With rigid-ion Morse (force field), we obtain for MnO2Zn in Cm, monoclinic (remark: doubtful: it relaxed to a cell whose proportions differ from the given one's by over 8%) a B_0 of 112 GPa. With PET-OMAD-S (machine-learned potential), we obtain for MoNb in Pm-3m, cubic a B_0 of 201 GPa. With SevenNet-0 (machine-learned potential), we obtain for Sr2Pt3O8 in R-3m a B_0 of 123 GPa. With r²SCAN+rVV10, we obtain for F7Tl3 in C2/c, monoclinic a B_0 of 33 GPa. Calculations on 1T-stannic sulfide (-1% biaxial strain in the (0001) plane) with PBE+D3(BJ) yield a B_0 of 38 GPa. In the lab, SnS2 (berndtite, P-3m1) shows a bulk modulus of 29 GPa (single crystal, linear P-V fit to 5 GPa, static compression). With PBEsol, we obtain for 2H delafossite copper(I) gallium oxide a B_0 of 168 GPa. Experiment gives CuGaO2 (delafossite, R-3m) a bulk modulus of 202 GPa (powder). Calculations on F3O4PSn3 in R3, rhombohedral with r²SCAN+rVV10 yield a B_0 of 23 GPa. With PBEsol, we obtain for magnesium carbodiimide in R-3m, rhombohedral a B_0 of 104 GPa. With r2SCAN, we obtain for B2CsO6Ta in P-1, triclinic a B_0 of 36 GPa. Calculations on Al4As3P in Cm with GFN1-xTB (tight binding) yield a B_0 of 68 GPa. With r2SCAN, we obtain for Cu2GdGe2Lu in Pmn21, orthorhombic a B_0 of 93 GPa. With PET-OMAD-S (machine-learned potential), we obtain for Se2TlY in R-3m, rhombohedral a B_0 of 42 GPa.